Calculated properties

Formula  Space group  System  Method  Smallest direct quasiparticle gap from G0W0 on top of r2SCAN [eV]  Lowest direct bandgap relative to the fundamental bandgap (one-shot GW from r2SCAN) [eV]  observed
H1 Na2 Sb1 Sr1  I4/mcm  start: r²SCAN  G₀W₀@r²SCAN  1.68  0.23  -
Li2CO3  Cmc21  start: r²SCAN  G₀W₀@r²SCAN  9.65  0.24  Li2CO3 (C2/c): optical gap = 7.5 eV (roughly, between 7.1 and 7.6 eV by the onset's assumed shape, at 295 K, by reflection electron energy loss spectroscopy)